Simulation summary

PBEsol run on L10 TiAl finished: lattice constant a = 2.798 Å, lattice constant c = 4.031 Å, density = 3.939 g/cm³, mean distance to the nearest neighbour = 2.798 Å, mean distance from Ti to its 12 nearest neighbours = 2.815 Å; vs expt.: TiAl (tetragonal P4/mmm): a = 2.826, c = 4.074 Å (phase in multiphase Dy-doped Ti-Al alloy, XRD Rietveld refinement); TiAl (γ, L1_0, P4/mmm): density 3.837 g/cm³
PBEsol run on rhombohedral Al4C3, biaxial ε∥ = -2.4%, (0001) plane finished: lattice constant a = 3.259 Å, lattice constant c = 25.17 Å, density = 3.099 g/cm³, mean distance to the nearest neighbour = 1.946 Å, shortest distance from Al to its first shell of neighbours = 1.913 Å, longest distance from Al to its first shell of neighbours = 2.195 Å; vs expt.: unstrained Al4C3 (9R, R-3m): a = 3.33, c = 24.89 Å (X-ray diffraction); unstrained Al4C3 (hexagonal, R-3m): density 2.99 g/cm³
PBE run on LiCoF4 in P21/c, -2% uniaxial strain along [100] (remark: not the ground state) finished: lattice constant a = 5.395 Å, lattice constant b = 4.816 Å, lattice constant c = 5.592 Å, density = 3.534 g/cm³, mean distance to the nearest neighbour = 1.916 Å, shortest distance from Li to its first shell of neighbours = 1.995 Å; vs expt.: LiCoF4 (P21/c): a = 5.447, c = 5.54 Å (Guinier X-ray powder diffraction, on the paper's own axes)
PBEsol run on δ-Al3Ni2 finished: lattice constant a = 3.998 Å, lattice constant c = 4.872 Å, density = 4.884 g/cm³, mean distance to the nearest neighbour = 2.419 Å, shortest distance from Ni to its first shell of neighbours = 2.415 Å, longest distance from Ni to its first shell of neighbours = 2.709 Å; vs expt.: a = 4.036, c = 4.901 Å (hexagonal), density 4.9 g/cm³
PBEsol run on delafossite CuInO2 finished: lattice constant a = 3.310 Å, density = 6.381 g/cm³, mean distance to the nearest neighbour = 1.915 Å, mean distance from In to its 6 nearest neighbours = 2.185 Å; vs expt.: a = 3.292, c = 17.388 Å (delafossite)
r2SCAN run on AlZrCN in R3m finished: lattice constant a = 3.182 Å, lattice constant c = 15.03 Å, density = 5.452 g/cm³, mean distance to the nearest neighbour = 2.190 Å
PBEsol run on purple plague (AuAl2) in Fm-3m finished: lattice constant a = 6.003 Å, density = 7.704 g/cm³, mean distance to the nearest neighbour = 2.599 Å, shortest distance from Al to its first shell of neighbours = 2.599 Å, longest distance from Al to its first shell of neighbours = 2.599 Å; vs expt.: a = 5.997 Å (cF12), density 7.71 g/cm³ (fcc, X-ray density from lattice constant)
PBEsol run on SrTiO3 in Pm, substitutional Bi on the Ti site (BiTi), 1 in every 6 substituted finished: lattice constant a = 3.929 Å, lattice constant b = 3.948 Å, lattice constant c = 4.048 Å, mean distance from the doped site to its 6 nearest neighbours = 2.148 Å, change in volume per atom = 6.370 %
PBEsol run on Ca2ZnN2 in I4/mmm, biaxial ε∥ = -0.8%, (001) plane finished: lattice constant a = 3.521 Å, lattice constant c = 12.50 Å, density = 3.719 g/cm³, mean distance to the nearest neighbour = 2.050 Å, shortest distance from Zn to its first shell of neighbours = 1.824 Å, longest distance from Zn to its first shell of neighbours = 1.824 Å; vs expt.: unstrained Ca2ZnN2 (I4/mmm): a = 3.583, c = 12.658 Å (powder X-ray diffraction)
PBE run on Zn2La in Fd-3m finished: lattice constant a = 7.999 Å
PBEsol run on Sc3In2N5 in R-3m, +2.4% biaxial strain in the (0001) plane finished: lattice constant a = 3.311 Å, lattice constant c = 38.40 Å, density = 5.936 g/cm³, mean distance to the nearest neighbour = 2.282 Å, shortest distance from N to its first shell of neighbours = 2.263 Å, longest distance from N to its first shell of neighbours = 2.342 Å
r2SCAN run on LiAlSi in F-43m, pressure: 5 GPa finished: lattice constant a = 5.780 Å, density = 2.133 g/cm³, mean distance to the nearest neighbour = 2.503 Å, shortest distance from Si to its first shell of neighbours = 2.503 Å, longest distance from Si to its first shell of neighbours = 2.503 Å, change in volume = -6.453 %; vs expt.: LiAlSi (F-43m) at ambient pressure: a = 5.93 Å (experimental value quoted from Pearson's Handbook)